Simulation summary

PBEsol run on hexagonal ordered Hf0.5Zr0.5N (P-6m2) finished: average DOS within approximately ±0.2 eV of the Fermi level = 0.260 states/eV per atom, Voigt–Reuss–Hill shear modulus = 163.9 GPa, E_Hill = 409.4 GPa, C11 = 523.8 GPa, C12 = 150.5 GPa, C13 = 134.3 GPa
HSE06+D3 run on Pt6S5Br2 (Amm2) finished: total magnetic moment per atom = 0.00 μB per atom
r2SCAN run on orthorhombic Cr1 La1 S3 (Pnma) finished: maximum atomic magnetic moment μ_max = 2.73 μ_B, magnetic polarization J = 0.00 T, E(lowest non-FM order) − E(FM) = -6 meV per magnetic atom
r2SCAN run on trigonal Ge1 Mo2 N8 Si3 (P3m1) finished: formation energy = -0.90 eV/atom
r2SCAN run on monoclinic Ge1 H2 P1 (C2) finished: volume = 18.6 A^3/atom
PET-OMAD-S (machine-learned potential) run on trigonal ordered GaP0.5Sb0.5 (P3m1) finished: volume = 24.1 A^3/atom
LDA run on cubic Ge1 Ni3 (Pm-3m), fixed Ni3Sn cell finished: total magnetic moment per atom = 0.00 μB per atom
LDA run on rock-salt magnesia finished: calculated energy band gap = 4.60 eV [observed: band gap = 7.83 eV (rock salt)]
r2SCAN run on orthorhombic mercury hydroxyfluoride (Hg(OH)F) (P212121) finished: total magnetic moment per atom = 0.00 μB per atom
vdW-DF-C09 run on hexagonal Pd1 Ru1 Si1 (P-62m) (remark: doubtful: it includes the strain energy of another functional's geometry) finished: formation energy = -0.39 eV/atom
PBEsol run on trigonal ordered Sc0.5In0.5N (P3m1) (remark: doubtful) finished: relative permittivity ε_r (electronic contribution, averaged over directions) = 7.321, isotropic average of the lattice thermal conductivity tensor at 300 K = 37.53 W m⁻¹ K⁻¹, in-plane (⊥ c) lattice thermal conductivity at 300 K = 45.41 W m⁻¹ K⁻¹, phonon thermal conductivity along the c-axis at 300 K = 21.76 W m⁻¹ K⁻¹, orientation-averaged phonon thermal conductivity at 300 K for isotopically pure material = 37.62 W m⁻¹ K⁻¹, orientationally averaged refractive index in the long-wavelength limit = 2.706
r2SCAN+rVV10 run on fluorite-type lead(IV) oxide finished: density = 10.67 g/cm³, formation energy ΔE_cp relative to the most competing phases = 103 meV per atom, cohesion energy = 3.86 eV/atom, Fermi-level density of states = 0.12 per eV per atom [observed: PbO2 (P42/mnm): cohesive energy = 970.7 kJ/mol (298 K); PbO2 (plattnerite, P42/mnm): density = 9.64 g/cm³]
r2SCAN run on KI2 (Cmme) finished: total magnetic moment per atom = 0.00 μB per atom
PBEsol run on NbC2 (P6/mmm) finished: lowest zone-center optical phonon frequency (negative if imaginary) = -631.6 cm⁻¹
r2SCAN run on KGdPt5Cd2 (R-3m) finished: formation energy = -0.65 eV/atom
PBEsol run on B3 magnesium sulphide finished: calculated E_g^dir = 3.329 eV
HSE06 run on triclinic Br6 Nb1 Se2 Si1 (P1) finished: calculated smallest direct gap = 1.92 eV
PBEsol slabs in finite fields run on Ir electrode on −1.5%-strained, BO2-terminated BaZrO3 surface-modified with Ti finished: dead-layer EOT = 0.506 Å of SiO₂, equivalent oxide thickness = 1.97 Å
HSEsol run on orthorhombic zinc aluminum selenide (ZnAl2Se4) (Pmm2) finished: calculated energy band gap = 2.10 eV [observed: ZnAl2Se4 (I-4): band gap = 3.52 eV (13 K, optical energy gap)]
PBE run on CsSc(SeO3)2 (R-3m) finished: density = 3.78 g/cm³, formation energy ΔE_cp relative to the most competing phases = 6 meV per atom, cohesion energy = 4.62 eV/atom
r2SCAN run on orthorhombic F2 O4 Sb1 Ta1 (Imma) finished: formation energy = -2.40 eV/atom
CHGNet 0.3.0 (machine-learned potential) run on trigonal Fe1 Mn1 Te2 (P-3m1), uniaxial strain ∥ [0001]: -1% finished: volume = 19.7 A^3/atom
r2SCAN+D4 run on monoclinic antimony oxysulfide (Sb2OS2) (P21/c) finished: formation energy = -0.58 eV/atom
PBE run on monoclinic Al6 Cu1 Ni4 Pt1 (Pm), uniaxial strain ∥ [010]: +1.5% finished: average DOS within approximately ±0.4 eV of the Fermi level = 0.330 states/eV per atom